r2SCAN+D4 gives demicheleite-(Br) (BiSBr) (Pnma) a volume of 28 Å³/atom. In experiments on it, the volume is 26.00 Å³/atom (diffraction).

r2SCAN+U predicts that GeWO4 (C2/m) has a volume of 10 Å³/atom.

GGA-PBEsol predicts that BaLa<sub>2</sub>Ni<sub>2</sub>O<sub>7</sub> (I4/mmm) has a volume of 12 Å³/atom.

r2SCAN+rVV10 gives MgF2 (C2/m) a volume of 13 Å³/atom. When MgF2 (P42/mnm) is measured, the volume is 10.73 Å³/atom (diffraction).